First-principles data

1. Ga₂GeN₄Zn (I4̄2m, No. 121): PET-OMat-S (machine-learned potential) E_f -0.38 eV atom⁻¹
2. calcium thioaluminate (CaAl₂S₄) (I422, No. 97): GW (G0W0 from r²SCAN) calculated lowest direct bandgap 5.621 eV [experiment: CaAl2S4 (Fddd): optical gap 4.83 eV (at 13 K, by optical absorption, on a single crystal)]
3. Br₆NiSn (P3̄1c, No. 163): r²SCAN+U+rVV10 density of states effective mass for electrons 1.3 mₑ, conduction-band effective DOS at room temperature 3.9e+19 per cm³, CB1–CB2 separation within the CBM spin channel 0.04 eV, hole effective mass 3.6 mₑ, effective hole mass for density of states calculations 10 mₑ, effective density of states at the valence band edge at room temperature 8.4e+20 per cm³
4. BSF (Amm2): r²SCAN+D3(BJ) a-axis length 2.974 Å, cell length b 6.373 Å, c-axis length 5.462 Å
5. Ca5Zr3F22 (P21212): r2SCAN meta-GGA shear modulus of elasticity 41 GPa, Young's modulus E 108 GPa
6. Fe₂O₅Rb₄(010) (C2/c, No. 15), outermost layer Rb, subsurface Rb and 2 O, from the bulk band edges: r²SCAN+U CBM depth below vacuum -0.06 eV
7. Hf₇O₁₆Pb₂ (R3̄, No. 148): HSE06 hybrid DFT a-axis length 6.355 Å, c-axis length 26.76 Å, D_calc 10.22 g/cc, mean nearest-neighbour distance 2.107 Å, minimum first-shell distance around O 2.026 Å, d_max from O to its first coordination shell 2.746 Å
8. AlCaCuPd (R3m, No. 160): r2SCAN meta-GGA ρ × λ (worst axis) 22.1 ×10⁻¹⁶ Ω m²
9. La₂S₅Sn (Pbam, No. 55): r²SCAN shifted to the HSE06 gap n∞ 3.00, electronic part of the relative permittivity (εel) 8.99, n at 589 nm 3.03, long-wavelength birefringence 0.135, Δn at 589 nm 0.080, lowest photon energy with direct absorption coefficient α_dir ≥ 1 μm⁻¹ 0.77 eV
10. Ba₃Nb₆O₂₆Si₄ (P6̄2m, No. 189): r2SCAN meta-GGA (remark: has imaginary modes) electronic part of the relative permittivity (εel) 4.23, optical index n 2.06, birefringence 0.199, reflectance in the transparent region below the gap 0.119, αel 67.7 Å³ per formula unit, highest polar LO phonon frequency 1223 cm⁻¹
11. Ba₃N₂OZn (P4/mmm, No. 123), holes: r²SCAN + SOC (remark: The undoped crystal's own electrons and holes change the coefficient by 10 μV/K or more up to 10¹⁸ per cm³ at 600 K and up to 10¹⁹ at 900 K, and the second set's often at heavier doping and lower temperature too. Those values, of which some even have their sign reversed, hang on the gap, and on giving electrons and holes the same relaxation time. r2SCAN usually makes a gap too narrow. HSE06 gives these bands a gap of 1.21 eV) maximum PF/τ at room temperature with a Seebeck coefficient of at least 100 μV/K in magnitude 21 ×10¹⁰ W/(m K² s)
12. Br₆CeNa₂Tl (R3, No. 146): r²SCAN+U shifted to the HSE06 gap ordinary index no at 589 nm (E ⊥ c) 1.74, c-axis refractive index at 589 nm 1.72
13. MgCu5Ga7 (Imm2): r2SCAN meta-GGA (remark: metallic, and in good metals electrons carry most of the heat) B/G 2.44, longitudinal sound velocity 4.62 km s⁻¹, S-wave velocity VS 2.38 km s⁻¹, mean sound speed 2.66 km s⁻¹, Debye temperature 325 K, κ_min 0.88 W/m·K
14. Al₄SrZn₆ (P6̄m2, No. 187): r2SCAN meta-GGA average atomic basin volume of strontium from Bader analysis 19.4 Å^3, average atomic basin volume of zinc from Bader analysis 19.5 Å^3, average atomic basin volume of aluminum from Bader analysis 15.2 Å^3
15. Cl₂CsF₄Ta (P4₂/mcm, No. 132): r2SCAN meta-GGA E(VB) − E(VB−1) 0.00 eV
16. ScNi3Ge2 (P63/mmc): r2SCAN meta-GGA E_f -0.54 eV atom⁻¹
17. CNb₂S MAX phase: r2SCAN meta-GGA max. phonon frequency 646 cm⁻¹, average phonon frequency 296 cm⁻¹, TD derived from the average phonon frequency 567 K, largest phonon DOS gap 141 cm⁻¹, zero-point vibrational energy 55.0 meV per atom, specific heat at constant volume at 298 K 0.357 J/(g K)
18. BaMn₃O₁₄P₄ (P2₁/c, No. 14): r²SCAN+U average partial charge on barium by Bader partitioning 1.71 e, average partial charge on manganese by Bader partitioning 1.62 e, average partial charge on phosphorus by Bader partitioning 3.87 e, average partial charge on oxygen by Bader partitioning -1.57 e
19. NH4BAsO4F (Cc): r²SCAN+rVV10 E above hull 20 meV per atom, cohesive energy of the solid 4.43 eV atom⁻¹, D_calc 2.80 g/cc
20. boron nitride (BN) (Fmm2, No. 42): r²SCAN+rVV10 D_calc 2.31 g/cc, decomposition energy (negative if stable) -1246 meV per atom, cohesive energy of the solid 6.93 eV atom⁻¹ [experiment: BN (hexagonal B12): density 2.25 g/cm³ (X-ray density); BN (phase not stated): cohesive energy 314.6 kcal/mol]
21. wurtzite-derived Mg2SbN3 (Cmc21): GW (G0W0 from r²SCAN) calculated direct band gap 3.08 eV, Z_VBM 0.76, CBM quasiparticle weight Z 0.80, calculated fundamental gap including spin–orbit effects 3.09 eV, calculated minimum direct band gap with spin-orbit coupling 3.09 eV
22. La₄Si₃ (I4̄3d, No. 220): HSE06 hybrid DFT calculated Eg 0.00 eV
23. YAuNi (Imma): SG4 DOS near EF (about ±0.2 eV) 0.580 states/eV per atom
24. Ba₄Ga₅LiSe₁₂ (P4̄2₁c, No. 114): vdW-DF-cx E_f -1.24 eV atom⁻¹